First-principles data

| Crystal | Space group | Case | Method | Remark | Result | experiment |
|---|---|---|---|---|---|---|
| NbIrCo₆ | #123 | - | PBEsol+DMFT | - | electronic heat capacity coefficient γ 60.640 mJ/(mol K²) | - |
| Ba₂MnNbS₆ | #225 | - | r2SCAN | - | energy above hull 74 meV/atom; cohesive energy 4.71 eV/atom; states at Fermi level 0.29 per eV per atom; unenhanced Sommerfeld coefficient 6.9 mJ/(mol K²); density 4.46 g/cm³ | - |
| Ni₅₀Ta₂₀B₃₀ glass (at.%) | - | - | r2SCAN | a learned potential made the glass | vibrational entropy at 300 K 3.02 k_B per atom; zero-point energy 52.8 meV/atom | - |
| Cs₆PtSb₂ | #166 | - | r2SCAN+rVV10 | - | energy above hull 69 meV/atom; cohesive energy 2.28 eV/atom; states at Fermi level 0.10 per eV per atom; unenhanced Sommerfeld coefficient 1.98 mJ/(mol K²); density 5.21 g/cm³; formation energy with spin-orbit coupling -0.450 eV/atom | - |
| CaC2-type barium peroxide (BaO2) | - | - | r2SCAN | - | isochoric heat capacity (50 K) 18.3 J/(mol K); isochoric heat capacity (100 K) 41.7 J/(mol K); isochoric heat capacity (200 K) 58.8 J/(mol K); isochoric heat capacity (298 K) 64.5 J/(mol K); isochoric heat capacity (600 K) 71.1 J/(mol K); isochoric heat capacity (1000 K) 73.5 J/(mol K) | heat capacity = 66.9 J/(mol K) (298 K) |
| Mn2PdCuN | P4/mmm | - | r2SCAN | - | energy above hull 76 meV/atom; cohesive energy 4.23 eV/atom; states at Fermi level 0.27 per eV per atom; unenhanced Sommerfeld coefficient 3.25 mJ/(mol K²); density 7.98 g/cm³ | - |
| antimony tritelluride (Sb2Te3) | #43 | - | r2SCAN+rVV10 | - | energy above hull 92 meV/atom; cohesive energy 2.66 eV/atom; states at Fermi level 0.04 per eV per atom; unenhanced Sommerfeld coefficient 0.50 mJ/(mol K²); density 6.22 g/cm³; formation energy with spin-orbit coupling -0.028 eV/atom | Sb2Te3 (R-3m): cohesive energy = 2.53 eV per atom (heats of formation); Sb2Te3 (rhombohedral, R-3m): density = 6.5 g/cm³, formation enthalpy = -56.5 kJ/mol (298 K) |
| monoclinic lithium metatitanate (Li2TiO3) | - | - | r2SCAN | - | isochoric heat capacity (50 K) 7.2 J/(mol K); isochoric heat capacity (100 K) 32.4 J/(mol K); isochoric heat capacity (200 K) 83.4 J/(mol K); isochoric heat capacity (298 K) 111.0 J/(mol K); isochoric heat capacity (600 K) 138.0 J/(mol K); isochoric heat capacity (1000 K) 145.2 J/(mol K) | heat capacity = 111.1 J/(mol K) (298.15 K, National Bureau of Standards selected value) |
| α-quartz silicon dioxide (SiO2) | - | at 4.5 GPa | PET-OMAD-S (machine-learned potential) | - | entropy at 298.15 K 41.85 J/(mol K) | SiO2 (quartz, P3121) at ambient pressure: standard entropy = 41.84 J/(mol K) (298.15 K) |
| V3PdSb3 | P3112 | - | PET-OMat, harmonic, on a structure that the potential relaxed and DFT didn't | - | ratio of the lowest phonon gap's upper edge to its lower (1 if there is no gap) by a learned potential 1.04; zero-point energy by a learned potential 27.7 meV per atom; vibrational entropy at 298 K by a learned potential 257.6 J/(mol K) | - |
| Y₂Ru₃RhSi₄ | #115 | - | r2SCAN | - | energy above hull 0.0 meV/atom; cohesive energy 6.16 eV/atom; states at Fermi level 0.38 per eV per atom; unenhanced Sommerfeld coefficient 9.0 mJ/(mol K²); density 7.02 g/cm³ | - |
| SrPd2Al | Pmmn | - | r2SCAN | - | energy above hull 9 meV/atom; cohesive energy 4.18 eV/atom; states at Fermi level 0.32 per eV per atom; unenhanced Sommerfeld coefficient 3.00 mJ/(mol K²); density 6.15 g/cm³ | - |
| IrCo₆Ni₅ | #71 | - | PBEsol+DMFT | - | electronic heat capacity coefficient γ 217.7 mJ/(mol K²) | - |
| Rh₄AgCu | #38 | - | PBEsol+DMFT | - | electronic heat capacity coefficient γ 31.728 mJ/(mol K²) | - |
| ordered Mg₀.₇₅Zn₀.₂₅Se | #121 | - | r2SCAN, harmonic, at constant volume | - | harmonic heat capacity at 298 K by r2SCAN 46.2 J/(mol K) | - |
| Mg₁₃Co | #12 | - | r2SCAN | - | energy above hull 51 meV/atom; cohesive energy 1.88 eV/atom; states at Fermi level 0.36 per eV per atom; unenhanced Sommerfeld coefficient 11.9 mJ/(mol K²); density 2.10 g/cm³ | - |
| La₂TiZnSb₂O₂ | #115 | - | PBEsol+DMFT | - | electronic heat capacity coefficient γ 15.544 mJ/(mol K²) | - |
| Ho₃Cu₃Sb₄ | #220 | - | r2SCAN | - | vibrational entropy (50 K) 52 J/(mol K); vibrational entropy (100 K) 155 J/(mol K); vibrational entropy (200 K) 304 J/(mol K); vibrational entropy (298 K) 398 J/(mol K); vibrational entropy (600 K) 570 J/(mol K); vibrational entropy (1000 K) 696 J/(mol K) | - |
| AgAlTeS | #9 | - | r2SCAN+rVV10 | - | isochoric heat capacity (50 K) 36.4 J/(mol K); isochoric heat capacity (100 K) 60.4 J/(mol K); isochoric heat capacity (200 K) 82.8 J/(mol K); isochoric heat capacity (298 K) 91.2 J/(mol K); isochoric heat capacity (600 K) 97.2 J/(mol K); isochoric heat capacity (1000 K) 98.8 J/(mol K) | - |
| Ba₂Cu₂CoO₂S₂ | #139 | - | r2SCAN | - | vibrational entropy (50 K) 36.9 J/(mol K); vibrational entropy (100 K) 107.1 J/(mol K); vibrational entropy (200 K) 221.4 J/(mol K); vibrational entropy (298 K) 300.6 J/(mol K); vibrational entropy (600 K) 450.0 J/(mol K); vibrational entropy (1000 K) 563.4 J/(mol K) | - |
| Ca₂Ir₂Zn | #15 | - | r2SCAN | - | energy above hull 68 meV/atom; cohesive energy 4.43 eV/atom; states at Fermi level 0.47 per eV per atom; unenhanced Sommerfeld coefficient 5.60 mJ/(mol K²); density 8.55 g/cm³; formation energy with spin-orbit coupling -0.441 eV/atom | - |
| Y₁₀Al₃Sb₃ | #189 | - | r2SCAN | - | energy above hull 0.0 meV/atom; cohesive energy 4.48 eV/atom; states at Fermi level 0.55 per eV per atom; unenhanced Sommerfeld coefficient 20.6 mJ/(mol K²); density 5.01 g/cm³; formation energy with spin-orbit coupling -0.753 eV/atom | - |
| MgPtPd₂ | #123 | - | PBEsol+DMFT | - | electronic heat capacity coefficient γ 7.284 mJ/(mol K²) | - |
| orthorhombic copper germanate (CuGeO3) | - | - | r2SCAN+rVV10 | - | vibrational entropy (50 K) 8.0 J/(mol K); vibrational entropy (100 K) 26.0 J/(mol K); vibrational entropy (200 K) 64.5 J/(mol K); vibrational entropy (298 K) 97.0 J/(mol K); vibrational entropy (600 K) 169.5 J/(mol K); vibrational entropy (1000 K) 229.5 J/(mol K) | - |
| ε-tetramanganese nitride (Mn4N) | - | - | r2SCAN | - | volume at 300 K 12.67 Å³/atom; density at 300 K 6.13 g/cm³; static bulk modulus 136 GPa; bulk modulus at 0 K 132 GPa; bulk modulus at 300 K 131 GPa; heat capacity at constant pressure at 300 K 109.5 J/(mol K) | volume = 11.57 Å³/atom (diffraction), density = 6.76 g/cm³ (X-ray), heat capacity = 30.26 cal/(mol K) (293 K) |
| YB2C2 | P4/mbm | - | r2SCAN with the coupling to phonons | - | Sommerfeld coefficient γ in r2SCAN 3.16 mJ/(mol K²) | Sommerfeld coefficient = 3.15 mJ/(mol K²) (below 1.6 K, by heat capacity, on a textured polycrystal) |
| Ni3Sn2 with Ga on 2 of 8 Sn sites | - | - | r2SCAN | - | volume change on forming from the elements -13.2 %; heat of formation -0.279 eV/atom; energy above competing phases 0.013 eV/atom | - |
| RuO2 | C2/m | - | PBEsol+DMFT | - | electronic heat capacity coefficient γ 7.125 mJ/(mol K²) | RuO2 (P42/mnm): Sommerfeld coefficient = 5.13 mJ/(mol K²) (from 1.1 to 10 K, from the heat capacity, on a single crystal) |
| Ir4PdAl5 | P4/mmm | - | r2SCAN | - | energy above hull 8 meV/atom; cohesive energy 6.06 eV/atom; states at Fermi level 0.14 per eV per atom; unenhanced Sommerfeld coefficient 3.2 mJ/(mol K²); density 12.34 g/cm³; formation energy with spin-orbit coupling -0.983 eV/atom | - |
| YRu₃B₂ | #191 | spin-orbit: if heavy | r2SCAN with the coupling to phonons | - | Sommerfeld coefficient γ in r2SCAN, with any correction for spin-orbit coupling 13.76 mJ/(mol K²) | Sommerfeld coefficient = 14.88 mJ/(mol K²) (at a low temperature, from the heat capacity, on a polycrystal) |
| B2 NiGa | Pm-3m | - | r2SCAN | - | energy above hull 40 meV/atom; cohesive energy 4.11 eV/atom; states at Fermi level 0.40 per eV per atom; unenhanced Sommerfeld coefficient 1.88 mJ/(mol K²); density 8.95 g/cm³ | - |
| Yb2In3Ga | P3m1 | - | r2SCAN | - | energy above hull 25 meV/atom; cohesive energy 2.92 eV/atom; states at Fermi level 0.30 per eV per atom; unenhanced Sommerfeld coefficient 4.20 mJ/(mol K²); density 8.51 g/cm³; formation energy with spin-orbit coupling -0.573 eV/atom | - |